Simulation summary

| formula | space group | case | lab value | theory | remark | volume [Å³ per atom] |
|---|---|---|---|---|---|---|
| CrSb4W | No. 97 | - | - | PBEsol | - | 20.1 |
| Ca2Cu7Zn | No. 115 | - | - | r2SCAN | - | 16.4 |
| AlN5Sc4 | No. 71 | - | - | r2SCAN | - | 10.9 |
| Ag12GaMg3 | No. 123 | - | - | r2SCAN | - | 17.3 |
| GaPt6Sn | No. 225 | under an applied pressure of 3 GPa | - | OFR2 | - | 15.3 |
| AgAsSe2 | No. 156 | - | AgAsSe2 (R-3m): volume 22.54 Å³/atom (diffraction) | r2SCAN+rVV10 | - | 26.6 |
| Au2Ba6Rh | No. 58 | - | - | r2SCAN | - | 46.8 |
| MnPo | No. 129 | - | - | r2SCANh | - | 33.5 |
| CdZnSi2As4 | I-4 | - | - | r2SCAN+rVV10 | - | 22.4 |
| AsHfLaO6 | No. 7 | - | - | r2SCAN+rVV10 | - | 12.6 |
| Al2LaRu2 | No. 139 | - | - | rMS-RPBEl | - | 19.2 |
| Co3GeRuSi3 | No. 146 | -3% biaxial strain parallel to (0001) | - | LDA | doubtful | 11.0 |
| Sc3Mn8Al | P1 | - | - | r2SCAN | - | 16.5 |
| Ni0.75Mn0.25MoO4 | No. 13 | random substitutional alloy | - | r2SCAN+U | - | 10.8 |
| K3NpS6Sc2 | No. 12 | - | - | r2SCAN | - | 24.6 |
| La2Zn2In | Cmmm | - | - | r2SCAN | - | 25.9 |